In the lab, C4H14ClErO9 (C2/c) shows a volume of 9.67 Å³/atom (293 K, diffraction). Calculations on C₄H₁₄ClErO₉ (space group C2/c, no. 15) with r2SCAN+rVV10 yield a volume of 9.2 Å³/atom. Calculations on AgMo₂AsS₃ (space group Pm, no. 6) with r2SCAN+rVV10 yield an E_f of -0.61 eV/atom. Calculations on LiIr2O6 (space group P42/mnm) with r²SCAN yield an E_f of -1.04 eV/atom. With r²SCAN, we obtain for MgZr₃Al (space group Cmcm, no. 63) a C44 of 5.2 GPa, a C55 of 63.5 GPa and a C66 of 58.8 GPa. Calculations on hohmannite (Fe₂O(SO₄)₂·8H₂O) with r2SCAN+U+rVV10 yield an E_f of -1.28 eV/atom. With r2SCAN+rVV10, we obtain for V₄WC₄O (space group R3̄m, no. 166) an E_f of -0.74 eV/atom. Calculations on ThNi2 (space group P6/mmm) with r²SCAN (remark: elastically unstable) yield a C11 of 151 GPa, a C12 of 159 GPa, a C13 of 93.6 GPa, a C33 of 144 GPa and a C44 of 13.6 GPa. Calculations on 27R-SiC (space group R3m, no. 160) with PBEsol yield a lowest optical-branch frequency at the BZ center (negative for an imaginary mode) of 98.39 1/cm. Calculations on Ca₃AgGa₃Ge₂ (space group P6̄2m, no. 189) with r²SCAN yield a ratio of absorption cross-section to particle volume for a small sphere suspended in water at wavelengths of 400 to 700 nm of 14 μm²/μm³ and a ratio of absorption cross-section to particle volume for a small sphere suspended in water at wavelengths of 700 to 1350 nm of 3.8 μm²/μm³. With r²SCAN, we obtain for Sc₆Ge₂P₃Se (space group C2/m, no. 12) a d_NN(Sc–P) of 2.63 Å, a d_NN(Sc–Ge) of 2.73 Å and a d_NN(Sc–Se) of 2.77 Å. Calculations on Ti(0001) on YF3(111) (β-YF3 structure) with r2SCAN+rVV10 (remark: this method failed a lab check: a work of adhesion's change between two substrates) yield a reversible work per unit area to separate the interface into two free surfaces of 1.28 J m⁻², a metal–substrate work of adhesion W_a (not exceeding 2σ_metal) of 1.28 J m⁻² and an angle of contact of 118 degrees. With r²SCAN, we obtain for Hf₂PtNiSi₂ (space group R3m, no. 160) a theoretical widest band gap in the vicinity of the Fermi level of 0.968 eV and a theoretical E_LUMO − E_HOMO of 0.968 eV. With r²SCAN, we obtain for Ca₃Pd₄Sn₂P₂ (space group P3̄m1, no. 164) an Im ε_inter at ħω = 0.5 eV of 14, an Im ε_inter at ħω = 0.75 eV of 10, an Im ε_inter at ħω = 1 eV of 10, an Im ε_inter at ħω = 1.25 eV of 6.7, an Im ε_inter at ħω = 1.5 eV of 4.5 and an Im ε_inter at ħω = 2 eV of 16. Calculations on Na₂MnBr₆ (space group P2₁/c, no. 14) with r2SCAN+U+rVV10 yield a CBM effective mass of 1.80 m₀. As measured, InVO4 (Cmcm) has a volume of 13.53 Å³/atom (diffraction). With r²SCAN, we obtain for monoclinic InVO₄ (space group C2/m, no. 12) a volume of 13.8 Å³/atom. Calculations on MgTiNiIr (space group F-43m) with r²SCAN yield a L* value of 74, an a* (CIELAB colour) of 3, a CIE b* of -2 and a CIELAB chroma of 3.